compound & space group & case & theory & remark & result & experiment \\
\hline
chromium oxybromide & No. 59 & - & r²SCAN+rVV10 & - & V/N 17.3 Å³/atom & volume 17.40 Å³/atom (diffraction) \\
LiSrN & No. 131 & temperature: 300, bands: hse06, carriers: holes, doping: 19 & strained cells' levels (r²SCAN, without spin-orbit coupling) & - & hole deformation potential 1.5 eV & - \\
AgAuSe3 & C2/c & - & r²SCAN+rVV10 & - & net magnetic moment μ 0.00 Bohr magnetons per atom & - \\
titanium monosulfide & No. 187 & - & revTPSS & doubtful & DOS near EF (about ±0.2 eV) 0.167 states/eV per atom & - \\
merenskyite (palladium ditelluride) & - & -2.4% equibiaxial strain in (0001) & PBEsol & - & strain along the (0001) plane normal 2.931 % & - \\
Mg2Ir2SbAs & P-4m2 & - & r2SCAN & - & V/N 18.9 Å³/atom & - \\
Ti5WSi4 & P4/mnc & no spin & r2SCAN & - & V/N 14.9 Å³/atom & - \\
BaSe7O15 & Pm & - & r²SCAN+rVV10 & - & V/N 14.9 Å³/atom & - \\
SbAsO₃ & No. 4 & - & HSE06 & - & computed bandgap 4.29 eV & - \\
Rb2Te & Fm-3m & on the lattice of Rb2Se & LDA & doubtful & reciprocal of the direction-averaged inverse hole effective mass 1.629 m₀ & - \\
lithium hexafluorozirconate & No. 162 & - & r²SCAN+rVV10 & - & wavenumber of the softest optical phonon 162 cm⁻¹; maximum zone-center phonon frequency with LO-TO splitting 643 cm⁻¹; summed width of the hyperbolic frequency windows 137 cm⁻¹ & - \\
Li2CdSiO4 & I-42m & - & r2SCAN & - & V/N 10.7 Å³/atom & Li2CdSiO4 (Pnma): volume 11.11 Å³/atom (diffraction) \\
Cs3VCl2F4 & P4/mmm & - & r²SCAN+U & - & site magnetic moment (max.) 1.50 μB; saturation magnetic polarisation Js 0.00 T; ferromagnetic stabilization energy relative to the lowest competing magnetic order -17 meV per magnetic atom & - \\
sodium bismuth sulfide & No. 15 & - & r²SCAN+rVV10 & - & volumetric mass density 5.25 g/cm³; energy above the lowest-energy combination of other phases 20 meV atom⁻¹; atomization energy per atom 3.33 eV per atom & - \\
LaNi₂P₂ & No. 139 & at the lattice parameters of CaNi₂P₂ & r2SCAN & - & DOS near EF (about ±0.2 eV) 0.331 states/eV per atom; ħω_p (directional average) 4.190 eV; in-plane Drude plasma frequency 3.953 eV; unscreened plasma frequency along c 4.626 eV; orientationally averaged ρλ figure of merit 14.86 10⁻¹⁶ Ω m²; basal-plane ρλ 16.73 10⁻¹⁶ Ω m² & - \\
CsRb3AuSb & Cmcm & - & r2SCAN & - & V/N 42.6 Å³/atom & - \\
LiIn2SbSe2 & I-4m2 & - & r²SCAN+rVV10 & - & V/N 28.6 Å³/atom & - \\
Zr₂TcIr & No. 225 & - & r2SCAN & - & net magnetic moment μ 0.00 Bohr magnetons per atom & - \\
Mn₂O(AsO₄) & No. 15 & - & r²SCAN+U & - & volumetric mass density 4.44 g/cm³; energy above the lowest-energy combination of other phases 26 meV atom⁻¹ & - \\
MnCrO4 & I-4 & - & r²SCAN+U & - & computed bandgap 2.06 eV & - \\
CsGeI₂Br & No. 7 & - & HSE06 with spin-orbit coupling & - & VBM Rashba splitting coefficient calculated with HSE06 0.19 eV Å; overall single-axis fraction of the CBM spin texture (HSE06) 98 %; direct–fundamental bandgap difference ΔEg in HSE06 with SOC 0.00 eV; overall single-axis fraction of the VBM spin texture (HSE06) 65 %; ΔE_valley (VBM, HSE06) 0.000 meV & - \\
double perovskite Cs₂AgAsBr₆ & - & - & r²SCAN+rVV10 & - & V/N 32.0 Å³/atom & - \\
LaBiTe₃ & No. 12 & - & r²SCAN+rVV10 & - & E_form -0.99 eV per atom & - \\
CaRu₄B₄ & No. 86 & - & PBE & - & volumetric mass density 7.21 g/cm³; energy above the lowest-energy combination of other phases -34 meV atom⁻¹; atomization energy per atom 6.35 eV per atom; density of states at the Fermi energy 0.89 per eV per atom & - \\
BaPd₂P₂ & No. 139 & - & r2SCAN & - & V/N 21.1 Å³/atom & - \\
SrCuScSe₃ & No. 63 & - & vdW-DF3-opt2 & - & E_form -1.52 eV per atom & - \\
gallium tantalate & No. 109 & - & HSEsol & - & E_form -2.58 eV per atom & - \\
K₂CuNbS₄ & No. 70 & - & r²SCANh & - & V/N 26.5 Å³/atom & volume 26.50 Å³/atom (diffraction) \\
Pt2CuGa & P4/mmm & - & PBEsol & - & V/N 13.8 Å³/atom & - \\
LiTbCr2O8 & P-4n2 & - & r2SCAN & - & E_form -2.39 eV per atom & - \\
BaPt & No. 194 & - & linear response in PBEsol & - & total EPC strength 0.13 & - \\
Mn₃BiN & No. 115 & - & r2SCAN & - & site magnetic moment (max.) 3.88 μB; saturation magnetic polarisation Js 0.00 T; magnitude of the spin polarisation of the Fermi-level density of states 0.0 %; ferromagnetic stabilization energy relative to the lowest competing magnetic order -310 meV per magnetic atom & - \\